Simulation summary

ordered Mg0.75Zn0.25S (P-43m)
functional: DFT-r2SCAN
volume: 22 Å³/atom

ordered ZnS0.5Se0.5 (R3m)
functional: DFT-PBEsol
volume: 21 Å³/atom

LiLaRu2O6 (P4/mmm)
functional: DFT-PBEsol
volume: 12 Å³/atom

SrTiPt2Ga (I-4m2), -1% biaxial strain in the (001) plane
functional: DFT-PBEsol
volume: 19 Å³/atom

Cu2SnSeS2 (Cmc21)
functional: DFT-r2SCAN
volume: 21 Å³/atom

La2Zn3Ga5 (Ibam)
functional: DFT-r2SCAN
volume: 20 Å³/atom

NbNi3Ga2 (P4/mmm)
functional: DFT-r2SCAN
volume: 13 Å³/atom

orthorhombic GeSe, no spin
functional: r2SCAN+rVV10
volume: 24 Å³/atom
experiment: GeSe (Pnma): volume 22.57 Å³/atom (diffraction)

NiAs2S4 (Fd-3m)
functional: r2SCAN+rVV10
volume: 19 Å³/atom

PtAu5 (C2/m), at 4 GPa
functional: HSE12
volume: 17 Å³/atom

RbPbPaO5 (C2/c)
functional: DFT-r2SCAN
volume: 19 Å³/atom

Ba2Sm2ZnMn2TiO11 (P1)
functional: r2SCANh
volume: 13 Å³/atom

ScAl2N3 (P-6m2), -0.75% uniaxial strain along [1-100]
functional: DFT-PBEsol
volume: 11 Å³/atom

FeAlSi2 (Cmcm), +3% uniaxial strain along [001]
functional: DFT-PBEsol
volume: 13 Å³/atom

La12SnGe5 (Immm)
functional: DFT-r2SCAN
volume: 31 Å³/atom

Y6Sn2BiSe3 (C2/m)
functional: r2SCAN+rVV10
volume: 27 Å³/atom

Sr2LaPt4Sn3 (P-4m2)
functional: DFT-r2SCAN
volume: 25 Å³/atom

LiLuIn2F6 (Fm-3m)
functional: DFT-r2SCAN
volume: 15 Å³/atom

LiIrGa2 (Fm-3m)
functional: DFT-r2SCAN
volume: 14 Å³/atom
experiment: volume 13.53 Å³/atom (diffraction)

Hf2SnP (P63/mmc)
functional: DFT-r2SCAN
volume: 20 Å³/atom

ilmenite-type TiSnO3 (R-3)
functional: r2SCAN+rVV10
volume: 15 Å³/atom

K2CaSnSe4 (I-42m)
functional: r2SCAN+rVV10
volume: 29 Å³/atom

Th7Ge2Si11 (Pm)
functional: DFT-r2SCAN
volume: 21 Å³/atom

livingstonite HgSb4S8
functional: AM05
volume: 24 Å³/atom
experiment: volume 24.64 Å³/atom (diffraction)

GeC (P3m1), at 4 GPa
functional: DFT-PBEsol
volume: 12 Å³/atom

Y6SiTe3S2 (C2/m)
functional: DFT-r2SCAN
volume: 26 Å³/atom

Cu2ZrSe3 (C2/m)
functional: DFT-HSE06
volume: 21 Å³/atom

Hf2Rh3Pd3 (Pmmm)
functional: DFT-r2SCAN
volume: 15 Å³/atom

SrLiN (I4mm)
functional: PET-OMAD-S+D3(BJ) (machine-learned potential)
volume: 15 Å³/atom

ordered InAs0.2Sb0.8 (R-3m), at 6 GPa
functional: DFT-PBEsol
volume: 24 Å³/atom

HfWO4 (P-421m)
functional: DFT-r2SCAN
volume: 12 Å³/atom

CPb3 (Pmmn)
functional: DFT-PBEsol
volume: 28 Å³/atom